First-principles data

When BaLaNO (No. 29) is calculated with LDA, the calculated E_g^dir is 0.956 eV.

When KAlTe2 (No. 84) is calculated with HSE06, the calculated E_g^dir is 3.125 eV and the ΔE (vs. C2/c phase) is 28.11 meV/atom.

When Sc2AlN3 (No. 139) (pressurized to 3 GPa) is calculated with r2SCAN, the calculated E_g^dir is 0.768 eV.

When GaAl2PAs2 (No. 44) (under biaxial strain of -3% in the (100) plane, other dimensions fixed) is calculated with PBE0@PBE, the calculated E_g^dir is 3.001 eV.

We ran TPSSh on Y3Sc2GaN6 (No. 25) and found that its calculated E_g^dir is 0.996 eV.

We ran HSE03 on CsCu2Br3 (No. 63) and found that its calculated E_g^dir is 3.201 eV. As measured, it has an optical gap of 3.89 eV (powder, photoluminescence excitation peak at room temperature).

We ran PBEsol on InAlO3 (Pmn21) and found that its calculated E_g^dir is 1.442 eV.

We ran evGW@r2SCAN on GaAl2P2As (No. 156) (pressurized to 1 GPa) and found that its calculated E_g^dir is 2.978 eV.

We ran r2SCAN on Ca3Mg2Cu2P4 (No. 164) and found that its calculated E_g^dir is 1.575 eV.

When KSbS (P21/m) is calculated with HSE12s, the calculated E_g^dir is 0.977 eV.

We ran HSE06+D3(BJ) on C14H10N4O4 (No. 2) and found that its calculated E_g^dir is 4.260 eV.

When GaAl4N2As3 (No. 119) is calculated with r2SCAN+D3(BJ), the calculated E_g^dir is 1.479 eV.

When the (110) surface of In2AlP3 (No. 36) (11.9 Å slab) is calculated with r2SCAN, the calculated E_g^dir is 2.013 eV.

We ran HSE06 on AgAl3P2Te2 (No. 115) (using the AgAl3As2Te2 cell parameters) and found that its calculated E_g^dir is 1.649 eV.

We ran PBEsol+D3(BJ) on a 2D slab of CdCl2 (No. 166) (5 ML) and found that its calculated E_g^dir is 3.571 eV. In experiments on bulk CdCl2 (R-3m), the band gap is 6.4 eV (single crystal, near-normal-incidence reflectance).

When Cd3CaO4 (No. 65) is calculated with PBE0, the calculated E_g^dir is 2.213 eV.